DFT results

Task: estimate the DFT (r2SCAN) result for SnNi2Y [Pmma].
Answer: interband ε2 at 0.5 eV 78, interband ε2 at 0.75 eV 62, interband ε2 at 1 eV 46, interband ε2 at 1.25 eV 29, interband ε2 at 1.5 eV 21 and interband ε2 at 2 eV 17

Q: What does DFT (r2SCAN) give for GaInAu2O6 [C2/c]?
A: The bulk modulus B0 is 160 GPa.

Task: estimate the r2SCAN+SOC result for p-type carriers in Ca4BaSe5 [C2/m].
Answer: absolute Seebeck coefficient S(T = 900 K) at doping level N = 1e+18 cm⁻³ 648 μV K⁻¹, absolute Seebeck coefficient S(T = 900 K) at doping level N = 1e+19 cm⁻³ 450 μV K⁻¹, absolute Seebeck coefficient S(T = 900 K) at doping level N = 1e+20 cm⁻³ 258 μV K⁻¹ and absolute Seebeck coefficient S(T = 900 K) at doping level N = 1e+21 cm⁻³ 99 μV K⁻¹

Q: What does DFT (r2SCAN) give for Ru10MnNb5B4 [P4/m]?
A: The magnitude of the B quadrupole coupling constant is 0.186 MHz and the highest-frequency B NQR line is 0.102 MHz.

Q: What does DFT (r2SCAN) give for EuHfS3 [Pnma]?
A: The electron DOS effective mass is 0.66 m_0, the effective density of states for electrons at room temperature is 1.3e+19 cm^-3, the separation between the lowest conduction band and the next one of the same spin is 0.04 eV, the effective hole mass for density of states calculations is 37 m_0, the valence band effective density of states Nv at room temperature is 5.6e+21 cm^-3 and the E(VB) − E(VB−1) in the spin channel of the valence-band maximum is 0.00 eV.

Task: estimate the DFT-PBEsol result for InAuRh2 [P4/mmm].
Answer: formation energy from the elements -0.14 eV atom⁻¹

Task: estimate the hybrid DFT (HSE06) result for a scandium-on-zirconium substitution in a-ZrO2 (mean over sites) (remark: this method missed its lab check; a learned potential made the glass).
Answer: Et − EV, vertical transition 0 → -1 2.64 eV and vertical transition level (0 → -1), depth below the conduction band minimum 2.58 eV

Q: What does DFT (r2SCAN) give for molybdenum(IV) telluride (MoTe2) [P-6m2] (remark: signs depend on the cell's orientation)?
A: The nonlinear optical coefficient d22 is -6.80 pm/V.

Q: What does DFT (r2SCAN) give for HgMgTe2(101) surface [I-42d]?
A: The γ_surf is 0.34 J/m2.

Q: What does DFT (r2SCAN) give for W substituting for Ni at the NiGe(101)/Ge(111) interface (0.9×10¹⁴ per cm²) (remark: an idealized interface; this method failed its lab check)?
A: The bulk-to-interface segregation energy ΔE_seg (NiGe bulk reference) is -0.64 eV and the change in n-type Schottky barrier height (doped − undoped) is 0.02 eV.

Task: estimate the r2SCAN with HSE06 band edges result for interstitial hydrogen in tetragonal strontium molybdate(VI).
Answer: zero-phonon energy for hole capture at a centre of charge 0 3.91 eV, dFC (hole capture, initial charge state 0) 1.01 eV, mean phonon energy of the q → q + 1 hole-capture transition with q = 0 76 meV, lower limit of the Huang-Rhys parameter for hole capture at q = 0 13.4, classical hole capture barrier (q = 0) 2.07 eV and emission peak energy for radiative hole capture in charge state 0 2.89 eV

Q: What does PBEsol+DMFT at 600 K with a fixed double counting, paramagnetic give for Ti5MgN6 [C2/m]?
A: The DMFT spectral gap in the paramagnetic state is 0.0 eV, the ratio of the DMFT effective mass to the band mass is 1.17, the γ per formula unit (DMFT) is 12.0 mJ/(mol K²), the largest instantaneous local magnetic moment along one axis from DMFT is 1.43 μ_B and the maximum persistent local magnetic moment along one axis in the paramagnetic state (DMFT) is 0.09 μ_B.

Task: estimate the hybrid DFT (HSE06) result for In2BaCs2Br6 [C2/m].
Answer: calculated band-gap energy 3.25 eV

Q: What does DFT (r2SCAN) give for GaZnScGe [Pmmm] (remark: metallic, and in good metals electrons carry most of the heat)?
A: The Pugh's ratio B/G is 2.41, the longitudinal acoustic velocity is 4.61 km s⁻¹, the sound velocity vT (shear mode) is 2.38 km s⁻¹, the average sound velocity is 2.67 km s⁻¹, the Debye temperature θD is 310 K and the minimum phonon thermal conductivity is 0.79 W/(m·K).

Task: estimate the r2SCAN+rVV10 result for PtYCsTe3 [P2_1/m].
Answer: shortest Pt–Te bond length 2.64 Å, shortest Y–Te bond length 3.03 Å and shortest Cs–Te bond length 3.82 Å

Task: estimate the r2SCAN+rVV10 result for a film of D0a TaNi3(010) on tetragonal NaMgAs(001).
Answer: minimum distance across the interface d_min 2.32 Å and dipole-induced potential shift at the interface 2.42 eV

Q: What does hybrid DFT (HSE06) give for SrDyF5 [C2/c] (remark: 4f levels left out)?
A: The calculated band-gap energy is 9.48 eV.

Task: estimate the hybrid DFT (HSE06) result for a germanium-on-antimony substitution in half-Heusler RuNbSb.
Answer: (0/-) CTL above the VBM 0.00 eV and (0/-) CTL below the CBM 1.02 eV

Task: estimate the r2SCAN+rVV10 with HSE06 band edges result for a hexagonal Ru(0001)/hexagonal AcCl3(11-20) Schottky contact (remark: this method failed a lab check: a barrier's change between two metals on one substrate).
Answer: φBn 2.10 eV and φBp 4.18 eV

Q: What does hybrid DFT (HSE06) give for Zr2HfS6 [P-3m1]?
A: The calculated band-gap energy is 0.64 eV.

Q: What does DFT (r2SCAN) give for Pt7Sm3Sb4 [C2/m]?
A: The formation energy from the elements is -0.97 eV atom⁻¹.

Q: What does DFT (r2SCAN) give for YCuGe [P63/mmc]?
A: The unscreened plasma energy ħω_pl is 2.6 eV, the r.m.s. band velocity at the Fermi level is 0.37 ×10⁶ m/s, the ω_log is 12 meV, the coupling-weighted RMS phonon energy is 15 meV, the product λ⟨ω²⟩ of electron-phonon coupling strength and mean-square phonon energy is 74 meV² and the phonon energy at which the cumulative electron-phonon coupling λ(ω) reaches half its total is 12 meV.

Q: What does DFT (r2SCAN) give for Ir9NbZr2 [P4/mmm]?
A: The ⟨ε2^inter⟩ (800–2500 nm) is 34.

Task: estimate the DFT (r2SCAN) result for Rh5Sr6O15 [R32].
Answer: bulk modulus B0 99 GPa

Q: What does DFT (r2SCAN) give for RuFeCaSi2 [I-4m2]?
A: The Fe atomic magnetic moment μ(Fe) is 2.34 μ_B, the Ru atomic magnetic moment μ(Ru) is 0.10 μ_B and the Si atomic magnetic moment μ(Si) is -0.06 μ_B.

Q: What does DFT (r2SCAN) give for Ru2MgP(021) surface [Cmcm]?
A: The vacuum work function is 4.61 eV.

Q: What does r2SCAN+U+rVV10 give for MnTl3Cl5 [I4/mcm]?
A: The electron DOS effective mass is 1.7 m_0, the effective density of states for electrons at room temperature is 5.5e+19 cm^-3, the separation between the lowest conduction band and the next one of the same spin is 0.43 eV, the hole effective mass is 1.1 m_0, the effective hole mass for density of states calculations is 3.4 m_0 and the valence band effective density of states Nv at room temperature is 1.6e+20 cm^-3.

Measurements on Zn3P2S8 (P-4n2) find a band gap of 3.12 eV (optical).
Task: estimate the hybrid DFT (HSE06) result for Zn3P2S8 [P-4n2].
Answer: calculated band-gap energy 3.56 eV

Q: What does DFT (r2SCAN) give for InAlPSb [R3m]?
A: The softest optical mode frequency at q = 0 (negative if unstable) is 36.82 cm-1.

Q: What does DFT (r2SCAN) give for In5PtMg8 [I-4m2]?
A: The interband ε2 at 0.5 eV is 183, the interband ε2 at 0.75 eV is 100, the interband ε2 at 1 eV is 63, the interband ε2 at 1.25 eV is 41, the interband ε2 at 1.5 eV is 36 and the interband ε2 at 2 eV is 24.

Q: What does r2SCAN+rVV10 give for InCdCsI4 [P2_1/m]?
A: The E_hull is 28 meV atom⁻¹, the cohesive energy per atom is 2.46 eV atom⁻¹, the ρ is 4.75 g/cm³ and the DFT+SOC formation energy is -0.935 eV atom⁻¹.

Task: estimate the DFT (r2SCAN) result for AlCo4Si3 [R3] (remark: the magnetic order is undecided).
Answer: maximum local magnetic moment 0.61 μ_B, μ_0M_s 0.00 T, abs((N_↑ − N_↓)/(N_↑ + N_↓)) at EF 0.00 % and energy gain of the FM state over the most stable alternative spin configuration -2 meV per magnetic atom